Simulation summary

| Compound | Symmetry | System | Method | Remark | Result | experiment |
|---|---|---|---|---|---|---|
| Br3Nd | Cmcm | - | r2SCAN+rVV10 | - | bulk interlayer spacing 6.33 Å; shortest interatomic distance between layers 3.85 Å | - |
| FeIn2O6Sn | R-3 | ferromagnetic (10-11) sheets with alternating magnetization | HSE | - | calculated E_g 0.00 eV | - |
| MnGa2O4 | Fd-3m | at 300 K | r2SCAN+U | - | cutoff frequency for 50% of the phonon heat transport 61 cm^-1; cutoff frequency for 90% of the phonon heat transport 189 cm^-1 | - |
| Al5Ni2Zr | I4/mmm | (1 0 1) surface plane, terminated by a half-occupied layer of Al, with Al and Ni beneath | r²SCAN | - | out-of-plane displacement of outer aluminum atoms (positive away from the slab centre) -0.11 Å | - |
| AgAl2CuO4 | P-6m2 | Al antisite on the Cu site (Al_Cu) | r2SCAN with HSE06 band edges | further charges may be stable | N_unpaired (q = +2) 0.00; N_unpaired (q = +1) 1; N_unpaired (q = 0) 0.00 | - |
| ClTl | Pm-3m | - | rVV10 | - | calculated min. direct gap 1.95 eV | smallest direct gap = 3.42 eV |
| Au2La3N | Cmcm | - | r²SCAN | - | imaginary part of the interband dielectric function at 3 eV 5.3; imaginary part of the interband dielectric function at 5 eV 8.2 | - |
| rock-salt CaTe | Fm-3m | on the r2SCAN+rVV10 structure | mTASK | - | calculated E_g 3.07 eV | optical gap = 4.1 eV |
| MgSb2Zr | P-3m1 | - | r2SCAN+rVV10 | - | bulk modulus B_0 68 GPa | - |
| Al2FeMn | Pmm2 | - | r²SCAN | - | DOS at the Fermi level 0.45 per eV per atom | - |
| Ba2CuPdSb2 | P-6m2 | - | LDA | - | enthalpy of formation -0.81 eV/atom | - |
| ThTi2O6 | C2/m | - | r²SCAN | - | average phonon frequency of the Th atoms 111 cm^-1; average phonon frequency of the Ti atoms 312 cm^-1; average phonon frequency of the O atoms 418 cm^-1 | - |
| KCoMn2O6 | C2/m | - | Boltzmann equation in r2SCAN+U | without scattering by spins | κ_lat anisotropy (most conductive over least conductive direction) at room temperature calculated with r2SCAN+U 19.3; smallest principal value of the r2SCAN+U lattice thermal conductivity tensor at room temperature 1.71 W/(m·K); Tr(κ_ph)/3 at room temperature from the phonon Boltzmann equation at the r2SCAN+U level 21.97 W/(m·K) | - |
| CuNi2S3 | Fdd2 | - | r²SCAN | - | DOS at the Fermi level 0.63 per eV per atom | - |
| ordered Na1.5Li0.5Te | P-4m2 | - | GGA-PBEsol | - | n_avg (long-wavelength limit, mean over directions) 2.123; birefringence Δn (n_e − n_o) -0.002 | - |
| Al4NiPt2Ru | Cmmm | (010) plane strained biaxially by +1% | r²SCAN | - | density of states N(E) averaged over approximately E_F ± 0.2 eV 0.380 states/eV per atom; energy difference ΔE with respect to the unstrained lattice 1.395 meV per atom; direction-averaged in-plane stress σ_ip (positive for tension) 1.383 GPa | - |
| FN5Y6 | C2/m | (001) plane strained biaxially by -1% | GGA-PBEsol | - | V/N 14.1 Å^3/atom | - |
| Ti4CuGa | Cmmm | - | r²SCAN | - | V_zz(Cu) -3.01 ×10²¹ V/m²; Cu quadrupolar asymmetry parameter η_Q 0.03; abs(C_Q) for Cu 16.0 MHz; highest-frequency Cu NQR line 8.01 MHz; V_zz(Ga) -0.35 ×10²¹ V/m²; Ga quadrupolar asymmetry parameter η_Q 0.24 | - |
| MnNiO7P2 | C2 | - | r2SCAN+U | - | per-axis rms displacement of Ni atoms from equilibrium at 298 K 0.076 Å; per-axis rms displacement of Mn atoms from equilibrium at 298 K 0.101 Å; per-axis rms displacement of P atoms from equilibrium at 298 K 0.068 Å; per-axis rms displacement of O atoms from equilibrium at 298 K 0.095 Å | - |
| Na2O3Pd | C2/m | at a temperature of 600 K | r²SCAN | - | median speed of heat-carrying phonons along the lowest-κ direction 2.2 km s⁻¹; median relaxation time τ of the heat carriers in the most thermally resistive direction 4.9 ps | - |
| NbRh2Zn | Fm-3m | - | GGA-PBEsol | - | V/N 14.4 Å^3/atom | - |
| S6Sc2SrTi | P21/c | - | r²SCAN | - | density 3.20 g cm⁻³; energy above the convex hull of competing phases 25 meV per atom; E_coh 5.27 eV/atom | - |
| Ti2Fe3Co2 | Cm | - | MACE-MPA-0 (machine-learned potential) | - | enthalpy of formation -0.11 eV/atom | - |
| GaGe2Ru3Sc3 | P-62m | - | r²SCAN | - | stiffness coefficient c11 279 GPa; stiffness coefficient c12 115 GPa; stiffness coefficient c13 109 GPa; stiffness coefficient c33 213 GPa; stiffness coefficient c44 104 GPa | - |
| AgAl3As2Te2 | P-4m2 | - | HSE06+SOC | - | thermopower of the undoped material at 900 K assuming DOS-proportional scattering -732 uV/K | - |
| BBaF2GaO3 | P63/m | - | r²SCAN | - | Froehlich coupling parameter of the electron polaron 3.18; binding energy of the electron polaron 156 meV; electron-polaron mass m_pol 0.98 m0; valence-band Fröhlich constant 10.3; average longitudinal optical (LO) phonon energy 47 meV | - |
| AlCsO8S2 | P-3m1 | n-type carriers | HSE06+SOC | - | Seebeck coefficient at 900 K and a carrier concentration of 1e+18 cm⁻³ -550 uV/K; Seebeck coefficient at 900 K and a carrier concentration of 1e+19 cm⁻³ -353 uV/K; Seebeck coefficient at 900 K and a carrier concentration of 1e+20 cm⁻³ -168 uV/K | - |
| Ti2Mn4Al3 | P-3m1 | - | r2SCAN+DMFT at 600 K with a fixed double counting, paramagnetic, with an assumed rate for phonons | - | dc resistivity ρ at T = 600 K (DMFT) 203 uOhm cm | - |
| C8H11ClCuN2O3S | P-1 | - | HSE | - | largest absolute integrated magnetization in any Cu atomic sphere 0.71 Bohr magnetons | - |
| Ba2Rh2Zn | R-3m | (0001) plane strained biaxially by -2.4% | r²SCAN | doubtful: two programs disagree under PBEsol | energy difference ΔE with respect to the unstrained lattice 20.63 meV per atom | - |
| Y3FeO6 | Cmc21 | - | r2SCAN+U | - | r.m.s. amplitude of vibration of oxygen parallel to the a axis at 298 K 0.080 Å; RMS atomic displacement (O, b axis, 298 K) 0.078 Å; u_rms,∥c(O, 298 K) 0.075 Å | - |
| F7InSn | P21/c | - | r²SCAN | - | highest LO frequency of the IR-active modes 668 cm^-1 | - |